Calculated properties

C$_{7}$H$_{7}$BrN$_{2}$S in P$\bar{1}$, P = 1 GPa | DD-RSH-CAM | computed minimum direct energy gap 5.836 eV
NaSn2VCl8 in P2/m | r²SCAN+U+rVV10 | average Bader volume per Na atom 9.3 Å³ | average Bader volume per Sn atom 22.0 Å³ | average Bader volume per V atom 9.4 Å³ | average Bader volume per Cl atom 31.2 Å³
La$_{2}$PPd$_{3}$ in Fmmm | r2SCAN meta-GGA | real part of the dielectric constant at a wavelength of 633 nm 2.2 | optical dielectric constant (imaginary part, 633 nm) 16
TlS2AtO8 in C2/m | r2SCAN meta-GGA | EFG V$_{zz}$ (Tl) -6.64 ×10²¹ V/m² | EFG asymmetry parameter η at the Tl site 0.29 | EFG V$_{zz}$ (S) -5.29 ×10²¹ V/m² | EFG asymmetry parameter η at the S site 0.43 | magnitude of the S quadrupole coupling constant 8.87 MHz | highest S NQR frequency 4.57 MHz
Ga$_{2}$O$_{7}$Si$_{2}$ in C2/m | HSE06 hybrid DFT | computed smallest direct gap 5.74 eV
RbSmMo2O8 in Pbcn, Sm on Rb's site, in the growth that favours it most | r²SCAN with HSE06 band edges (remark: further charges may be stable) | E$_{form}$ (E$_{F}$ at midgap) -0.79 eV
Hf$_{2}$N$_{4}$NiY in Cmcm | r2SCAN meta-GGA | Drude plasma frequency 1.91 eV | RMS Fermi velocity 2.77 ×10⁵ m/s | resistivity–mean free path product (ρλ) 39.7 ×10⁻¹⁶ Ω m² | smallest principal plasma frequency 0.99 eV | ω$_{p}$,max 2.76 eV | best-axis ρλ 20.7 ×10⁻¹⁶ Ω m²
alpha-niobium dioxide in I4$_{1}$/a | vdW-DF2 | effective isotropic shear modulus μ 81.8 GPa | E$_{iso}$ 215 GPa | orientation-averaged Poisson's ratio 0.317 | c$_{11}$ 329 GPa | c$_{12}$ 115 GPa | c$_{13}$ 140 GPa; vs lab value: shear modulus = 97.19 GPa (tetragonal, 296 K, Hill average from single-crystal constants, ultrasonic pulse), Poisson's ratio = 0.319 (tetragonal, 296 K, Hill average from single-crystal constants, ultrasonic pulse), C11 = 433 GPa (low-temperature phase (distorted rutile), single crystal, low temperature), C12 = 93 GPa (single crystal, 293 K), C13 = 171 GPa (low-temperature phase (distorted rutile), single crystal, low temperature)
orthorhombic aluminum molybdate, Mo$_{Al}$ | r²SCAN with HSE06 band edges | zero-phonon line for hole capture in charge state 0 2.92 eV | reorganization energy for hole capture by the q = 0 defect 0.53 eV | avg. phonon energy (h⁺ capture at q = 0) 103 meV | lower bound on the Huang–Rhys factor S for hole capture in charge state 0 5.2 | PL peak position for radiative hole capture by the 0 charge state 2.39 eV
Na6CdCl8 in Fm-3m, Cd vacancy, in the growth that favours it most | r²SCAN with HSE06 band edges | E$_{form}$ (E$_{F}$ at midgap) 2.02 eV
Hf3Mo2Pd in Cmmm | MACE-MPA-0 (machine-learned potential) | E$_{f}$ -0.31 eV per atom
OSc$_{2}$YZr in P4/mmm | r2SCAN meta-GGA | mean net atomic charge of Y from Bader analysis 1.01 e | mean net atomic charge of Sc from Bader analysis 1.05 e | mean net atomic charge of Zr from Bader analysis -1.54 e | mean net atomic charge of O from Bader analysis -1.56 e
CH4O2N2 in P212121 | r²SCAN+rVV10 | compression modulus 33 GPa
ILiMnO$_{6}$ in P312 | r2SCAN meta-GGA | in-plane (ab) hole effective mass 3.2 mₑ | hole effective mass along the c axis 2.3 mₑ
Al$_{5}$Ga$_{4}$Zn in Pmmm | r2SCAN meta-GGA | 44 component of the elastic stiffness tensor in Voigt notation 17.5 GPa | 55 component of the elastic stiffness tensor in Voigt notation 16.3 GPa | 66 component of the elastic stiffness tensor in Voigt notation 11.4 GPa
Ba$_{2}$O$_{5}$Sc$_{2}$ in Pnma | r2SCAN meta-GGA | E$_{f}$ -3.41 eV per atom
MgY$_{2}$Zn$_{4}$(0 1 0) in C2/m, terminated by MgY2Zn4 over MgY2Zn4 | r2SCAN meta-GGA | outward relaxation of surface Y atoms relative to the slab center 0.02 Å | outward relaxation of surface Mg atoms relative to the slab center 0.06 Å | outward relaxation of surface Zn atoms relative to the slab center 0.00 Å
C$_{32}$H$_{30}$O$_{8}$S$_{2}$ in P$\bar{1}$, P = 0.5 GPa | r²SCAN+D3(BJ) | mean atomic volume 9.1 Å3/atom; vs lab value: C32H30O8S2 (P-1) at ambient pressure: volume = 9.78 Å³/atom (100 K, diffraction)
Cd$_{2}$CuGaS$_{4}$(1 1 $\bar{2}$) in Cm | r2SCAN meta-GGA | surface energy per unit area 0.44 J m⁻²
Ag$_{2}$CdSe$_{4}$Sn in P$\bar{4}$2m | r2SCAN meta-GGA | compression modulus 50 GPa
GaInS$_{2}$Se$_{2}$Zn in C2 | r2SCAN meta-GGA | static dielectric constant 9.4
BiCuF$_{2}$S in Cmcm | r²SCAN + spin-orbit coupling | 900 K intrinsic carrier concentration 9.2e+15 per cm³
Fe$_{3}$Ni$_{7}$ in C2/m | r2SCAN meta-GGA | magnetization 1.51 T | P(E$_{F}$) -53 %; vs lab value: Fe0.3Ni0.7 (alloy, Fm-3m): saturation moment per atom = 1.26 μB (magnetisation)
Ca$_{7}$Mg in I4/mmm | r2SCAN meta-GGA | lightness in the CIE L*a*b* color space 90 | CIE 1976 a* coordinate -1 | CIELAB yellow-blue coordinate b* 8 | C*$_{ab}$ 8
Cu$_{2}$F$_{5}$Ni(0 1 0) in Cmcm, terminated by 2 F over 2 Cu | r2SCAN meta-GGA | surface energy per unit area 0.29 J m⁻²
CuSe$_{2}$Te in Cm | HSE06 hybrid DFT | computed E$_{gap}$ with SO coupling 0.00 eV
elpasolite F$_{6}$FeNaRb$_{2}$ | r²SCAN+U shifted to the HSE06 gap | optical absorption edge at 10 μm⁻¹ (direct transitions only) 6.45 eV | absorption coefficient at 589 nm from direct transitions 0.00 per μm | theoretical maximum power conversion efficiency of a 0.5 μm thick solar cell from direct absorption 0.0 %
Co$_{5}$Nb in Cmmm, using the NbIr$_{5}$ cell parameters | r2SCAN meta-GGA (remark: without LO-TO splitting) | highest-frequency Γ mode without LO–TO splitting 167 1/cm
Pd$_{9}$Ta$_{2}$Zn in P4/mmm | r2SCAN meta-GGA | Drude plasma frequency 2.26 eV | RMS Fermi velocity 4.13 ×10⁵ m/s | resistivity–mean free path product (ρλ) 47.3 ×10⁻¹⁶ Ω m² | smallest principal plasma frequency 2.00 eV | ω$_{p}$,max 2.38 eV | best-axis ρλ 43.0 ×10⁻¹⁶ Ω m²
BaGa$_{6}$Ir in P4/mmm | r2SCAN meta-GGA | density of states at the Fermi energy including spin-orbit interaction 0.36 per eV per atom
Ru4CN2O in P2/m | HSE06 hybrid DFT | electronic density of states near the Fermi level (within about 0.2 eV) 0.533 states/eV per atom
C$_{7}$H$_{5}$Cl$_{2}$O$_{2}$Re in P2$_{1}$/m | r²SCAN+rVV10 | E$_{f}$ -0.32 eV per atom